Simulation summary

According to r2SCAN+rVV10 shifted to the HSE06 gap, KAlSiS4 (I-4, #82) has a n(0) of 2.01, an electronic part of the relative permittivity (εel) of 4.05, a refractive index n (λ = 589 nm) of 2.07, a long-wavelength Δn of 0.105, a birefringence Δn at 589 nm of 0.114 and an Abbe no. of 24. At the r2SCAN+rVV10 level, Ba4Bi2P (C2/m, #12) shows a P 3p electron count per atom (filled states) of 4.9 and a mean energy of the filled phosphorus 3p states measured from the valence band edge of -1.64 eV. At the DFT (r2SCAN) level, Se incorporated on the Cl sublattice in Rb2WF4Cl2 (C2/m, #12) (1 in 8) shows a lattice parameter a of 12.26 Å, a b of 6.262 Å, a lattice parameter c of 5.119 Å, a mean nearest-neighbor distance dNN of the dopant site of 2.345 Å and a change in average atomic volume of 1.892 %. At the r2SCAN+rVV10 level, C4H7ClN2Na2O4S (Imma, #74) shows a hydrostatic pressure coefficient of the energy gap of -83.8 meV/GPa, a theoretical V(dE_g/dV) of 2.08 eV, a theoretical change in the smallest direct energy gap per unit volumetric strain of 2.08 eV and a K of 24.8 GPa. According to PBEsol on HSE06 bands + SOC, hole carriers in ordered InAs0.25P0.75 (P-43m, #215) has a charge-carrier drift mobility μ at a temperature of 300 K of 250 cm2/V·s, a weighted mobility μw at 300 K of 170 cm2/V·s, a diffusivity D (T = 300 K) of 6.5 cm²/s, a transport relaxation time τ at 300 K of 73 fs, an acoustic-phonon resistivity share ρac/ρ to the nearest 5% of 20 and a m*_cond(300 K) of 0.51 mₑ. At the a hybrid's calculation of manganese's light (HSE06 ΔSCF on r2SCAN+U's structure, scaled to measurement) level, MgZr(BO3)2 (R-3, #148) shows a Mn²⁺ emission energy of 1.955 eV. According to DFT (r2SCAN), Ni5SbP (P4/mmm, #123) has a Ni–P nearest-neighbor distance of 2.24 Å and a Ni–Sb nearest-neighbor distance of 2.60 Å. According to DFT (r2SCAN), LaPO4 (P6222) (at 300 K) has a frequency at 50% cumulative lattice thermal conductivity for 100 nm grains of 63 1/cm and a frequency at 90% cumulative lattice thermal conductivity for 100 nm grains of 194 1/cm.